HSE06 predicts that SrCa3GeSi (P2_1/m, #11) has a calculated minimum direct band gap of 0.81 eV, a calculated electronic band gap Eg with SOC included of 0.80 eV, a density of 2.91 g cm⁻³ and a formation energy with respect to competing phases of 4 meV per atom.
r2SCAN predicts that an Er3Si5/Si(110) Schottky junction has an interface energy of 0.60 J m-2.
EAM (force field) gives W4Ni (I4/m, #87) a Hill shear modulus of 118.9 GPa, an isotropic Young's modulus in the Voigt–Reuss–Hill (VRH) scheme of 303.7 GPa, an elastic stiffness constant C11 of 370.0 GPa, an elastic stiffness constant C12 of 138.1 GPa, an elastic stiffness constant C13 of 157.1 GPa and an elastic stiffness constant C33 of 405.8 GPa.
r2SCAN gives Sc2RhIn8 (P4/mmm, #123) a plasma frequency ωp of 4.54 eV, a Fermi velocity vF (rms) of 7.14 ×10⁵ m/s, a product of electrical resistivity ρ and carrier mean free path λ of 18.0 ×10⁻¹⁶ Ω m², a minimum plasma frequency of 3.53 eV, a max. plasma freq. of 4.96 eV and a best-axis ρλ of 15.4 ×10⁻¹⁶ Ω m².
r2SCAN predicts that cubic BAs (F-43m, #216) (under 6 GPa) (remark: without LO-TO splitting) has a highest optical phonon frequency at Γ of 725 1/cm. Measurements on BAs (zinc blende, F-43m) at ambient pressure find a highest zone-centre phonon of 698 cm⁻¹ (single crystal, 294 K, Raman spectroscopy).
r2SCAN gives Fe2Ni6Ga (C2/m, #12) a volume of 11 Å³/atom.
r2SCAN predicts that K2SmMoO4(PO4) (Ibca, #73) has a P 3p PDOS per atom integrated over occupied states of 1.0, a normalized first moment of the occupied P 3p projected density of states about the VBM of -4.52 eV, an O 2p PDOS per atom integrated over occupied states of 4.9 and a normalized first moment of the occupied O 2p projected density of states about the VBM of -1.96 eV.
r2SCAN gives SrIrP (P2_13, #198) a F_vib including zero-point energy at 50 K of 34 meV per atom, a F_vib including zero-point energy at 100 K of 30 meV per atom, a F_vib including zero-point energy at 200 K of 10 meV per atom, a F_vib including zero-point energy at 298 K of -20 meV per atom, a F_vib including zero-point energy at 600 K of -154 meV per atom and a F_vib including zero-point energy at 1000 K of -391 meV per atom.
r2SCAN+rVV10 with HSE06 band edges predicts that a fcc Ni(100)/α-B6O(01-12) stack (remark: this method failed a lab check: a barrier's change between two metals on one substrate) has a barrier height ΦBn of 1.43 eV and a barrier height ΦBp of 1.37 eV.
r2SCAN predicts that Sr2V2O7 (P-1, #2) has a root mean square displacement (RMSD) of O along the crystallographic a axis at 298 K of 0.102 Å, a root-mean-square displacement of oxygen atoms along b at 298 K of 0.112 Å and a root-mean-square displacement of oxygen along the c axis at 298 K of 0.108 Å.
r2SCAN gives CsBrO4 (I4_1/amd, #141) a magnitude of e²qQ/h at the Br site of 4.60 MHz, a highest-frequency Br NQR line of 2.30 MHz, an electric field gradient Vzz at O of 22.3 ×10²¹ V/m², a ηQ(O) of 0.02, a magnitude of e²qQ/h at the O site of 13.8 MHz and a highest-frequency O NQR line of 4.13 MHz.
r2SCAN+rVV10 gives Fr2Nd2MgCdPo6 (Amm2, #38) a density of 7.12 g cm⁻³ and a formation energy with respect to competing phases of -1 meV per atom.